Calculated properties

Formula  Space group  Functional  Zero-point volume expansion [% of volume]  V(300 K) [Å^3/atom]  Crystal density (300 K) [g/cm3]  Bulk modulus without zero-point or thermal effects [GPa]  Bulk modulus at 0 K [GPa]  Bulk modulus at 300 K [GPa]  lab value
MnP-type ZrTe  Pnma, No. 62  r2SCAN  0.31  25.03  7.26  90  89  86  volume 24.20 Å³/atom (293 K, diffraction)
Nb3Au2  I4/mmm  r2SCAN  0.27  17.84  12.52  185  183  179  volume 17.34 Å³/atom (diffraction)